Simulation summary

Compound & Symmetry & Case & observed & Functional & Remark & Result \\
\hline
In$_{2}$GaP$_{2}$Sb (100) surface & No. 119 & t$_{film}$ = 8.4 Å & - & r2SCAN+rVV10 & - & surface ionization energy 4.72 eV \\
CaBiO2Cl & P21/m & - & - & HSE06 & - & computed minimum direct band gap 4.944 eV \\
MoP$_{2}$ & No. 12 & - & - & r²SCAN & - & R at λ = 450 nm 44 %; R at λ = 550 nm 46 %; R at λ = 633 nm 46 %; R at λ = 650 nm 45 % \\
Au$_{4}$GaGe & No. 10 & - & - & r²SCAN & metallic, and in good metals electrons carry most of the heat & ratio of bulk to shear moduli (K/G) 5.60; longitudinal sound velocity 2.93 km s⁻¹; S-wave velocity V$_{S}$ 1.11 km s⁻¹; mean sound velocity v$_{m}$ 1.26 km s⁻¹; θ$_{D}$ 143 K; κ$_{L}$,min 0.42 W/(m·K) \\
Hf$_{3}$Al$_{7}$ & No. 12 & - & - & r²SCAN & - & absorptive part of the interband relative permittivity at 0.5 eV 50; absorptive part of the interband relative permittivity at 0.75 eV 41; absorptive part of the interband relative permittivity at 1 eV 38; absorptive part of the interband relative permittivity at 1.25 eV 32; absorptive part of the interband relative permittivity at 1.5 eV 27; absorptive part of the interband relative permittivity at 2 eV 25 \\
CaSn$_{2}$O$_{3}$ & No. 62 & hole carriers & - & HSE06+SOC & - & S (900 K, doping 1e+18 cm⁻³) 729 μV K⁻¹; S (900 K, doping 1e+19 cm⁻³) 531 μV K⁻¹; S (900 K, doping 1e+20 cm⁻³) 334 μV K⁻¹; S (900 K, doping 1e+21 cm⁻³) 143 μV K⁻¹ \\
MnI2·2H2O & C2/m & - & - & r2SCAN+U+rVV10 & - & number of electrons in occupied 5p states per I atom 5.6; iodine 5p band centre (filled states only, valence band top at zero) -1.60 eV \\
ordered Mg$_{0.125}$Cd$_{0.875}$O & No. 156 & substitutional aluminum impurity at the magnesium site (AlMg) & - & HSE06 & - & trap level E$_{t}$ − E$_{v}$ (+1/0) 1.44 eV; trap depth E$_{c}$ − E$_{t}$ (+1/0) 0.02 eV \\
HfSe$_{2}$ & No. 166 & for T = 300 K & - & r2SCAN+rVV10 & - & median group velocity of heat-carrying phonons along the direction of highest thermal conductivity 2.2 km s⁻¹; median phonon lifetime (heat-carrying modes, κ$_{max}$ direction) 24 ps \\
Rb$_{3}$Ag$_{3}$Bi$_{2}$ & No. 166 & - & - & r²SCAN & - & formation energy -0.33 eV atom⁻¹ \\
WMn$_{2}$B$_{4}$ & No. 71 & - & - & r²SCAN & - & net magnetic moment μ 0.60 μB per atom \\
Ba$_{2}$AuAl$_{7}$ & No. 115 & - & - & r²SCAN & - & R at λ = 450 nm 59 %; R at λ = 550 nm 60 %; R at λ = 633 nm 59 %; R at λ = 650 nm 59 % \\
V$_{3}$W$_{3}$Mo & No. 2 & - & - & r²SCAN & - & ρλ product along the least favorable axis 12.4 ×10⁻¹⁶ Ω m² \\
HfMnB4 & Cmmm & - & - & r²SCAN & - & D$_{calc}$ 8.74 g/cm^3; formation energy with respect to competing phases 34 meV atom⁻¹; cohesive energy (E$_{coh}$) 6.40 eV atom⁻¹; density of states at the Fermi level 0.24 per eV per atom \\
SrNiPtAl$_{5}$ & No. 44 & - & - & r²SCAN & - & absorptive part of the interband relative permittivity at 3 eV 13; absorptive part of the interband relative permittivity at 5 eV 6.3 \\
Mo$_{3}$Ir & No. 223 & - & - & r²SCAN & - & absorptive part of the interband relative permittivity at 0.5 eV 246; absorptive part of the interband relative permittivity at 0.75 eV 116; absorptive part of the interband relative permittivity at 1 eV 66; absorptive part of the interband relative permittivity at 1.25 eV 52; absorptive part of the interband relative permittivity at 1.5 eV 53; absorptive part of the interband relative permittivity at 2 eV 37 \\
TiNbCAs & No. 187 & - & - & PBEsol & - & formation energy -0.90 eV atom⁻¹ \\
Gd$_{2}$Ni$_{2}$O$_{5}$ & No. 123 & - & - & HSE06 & - & computed smallest direct band-gap energy E$_{g}$,dir 2.63 eV \\
FeAl$_{2}$ & No. 70 & for T = 300 K & - & r²SCAN & - & third-order anharmonic force in classically sampled thermal configurations as a percent of the harmonic force 13; percentage contribution of four-phonon processes to the scattering of heat-carrying phonons 5; off-diagonal contribution to lattice thermal conductivity in percent 2 \\
Sc$_{3}$Pd$_{2}$Ga & No. 123 & - & - & r²SCAN & - & number of electrons in occupied 4p states per Ga atom 2.5; band center ε_4p − E$_{F}$ of occupied Ga states -2.46 eV \\
ScHf$_{3}$Ru$_{4}$ & No. 47 & - & - & r²SCAN & - & computed fundamental gap including spin–orbit effects 0.00 eV \\
Sr$_{2}$ZnBiN & No. 11 & for T = 600 K & - & r2SCAN+rVV10 & - & lattice contribution to the thermal conductivity parallel to a 1.1 W/(m·K); lattice thermal conductivity κ$_{l}$ in the b direction 1.4 W/(m·K); c-axis phonon thermal conductivity k$_{ph}$ 0.81 W/(m·K) \\
BaZn$_{2}$GaSn & No. 107 & - & - & r²SCAN & - & D(E$_{F}$) with spin-orbit interaction 0.33 per eV per atom \\
BeCdSn$_{2}$P$_{4}$ & No. 82 & - & - & r2SCAN+SOC & - & undoped conductivity σ along lattice vector a divided by scattering time τ at 600 K 9.9e-05 ×10¹⁸ per Ω m s; undoped conductivity σ along lattice vector a divided by scattering time τ at 900 K 0.0084 ×10¹⁸ per Ω m s; ratio of c-axis electrical conductivity to relaxation time at 600 K without doping 6e-05 ×10¹⁸ per Ω m s; ratio of c-axis electrical conductivity to relaxation time at 900 K without doping 0.0049 ×10¹⁸ per Ω m s \\
BiSe$_{2}$ & No. 12 & - & - & r2SCAN+rVV10 & - & K$_{0}$ 27 GPa \\
chalcopyrite CuBSe$_{2}$ & - & - & - & a model fitted to full electron-phonon transport (PBEsol, on bands fitted to HSE06's, with spin-orbit coupling) & - & optimised power factor S²σ for hole doping (directional mean, model calibrated on full matrix elements) 29 μW/(cm K²) \\
CaYAgTe$_{3}$ & No. 12 & - & - & r2SCAN+rVV10 shifted to the HSE06 gap & - & long-wavelength limit of the optical refractive index n$_{∞}$ 2.93; ion-clamped dielectric constant 8.57; n(589 nm) 3.46; long-wavelength birefringence 0.111; birefringence value (Δn) at λ = 589 nm 0.242; direct absorption onset at α = 1 μm⁻¹ 1.72 eV \\
InSbS2 & R-3m & - & - & r2SCAN+rVV10 & - & mean Bader effective charge Q$_{B}$ of In 1.43 e; mean Bader effective charge Q$_{B}$ of Sb 0.50 e; mean Bader effective charge Q$_{B}$ of S -0.97 e \\
CaMgZn & No. 189 & - & - & r²SCAN & - & width of the hyperbolic region 0.00 eV; average interband ε₂ between 800 and 2500 nm 26 \\
monoclinic ZrO$_{2}$ & - & substitutional chlorine impurity at the oxygen site next to a substitutional gallium impurity at the zirconium site (ClO–GaZr) & - & HSE06 & the host may rearrange around Cl_O–Ga_Zr(+4); the host may rearrange around Cl_O(+3); the host may rearrange around Ga_Zr(+2) & E$_{b}$ (Fermi level at the host's own trapped hole's level, energy cost of separating the pair) 2.12 eV \\
cubic BN & - & -1.5% uniaxial strain parallel to [111] & unstrained BN (zinc blende (cubic), F-43m): highest zone-centre phonon 1056 cm⁻¹ (Raman scattering) & PBEsol & without LO-TO splitting & ω$_{max}$(Γ) 1092 cm^-1 \\
La2MgGeO6 & R-3 & - & - & r²SCAN & - & NLO coefficient d$_{powder}$ 0.00 pm/V; max. d$_{SHG}$ (all polarizations parallel) 0.00 pm/V \\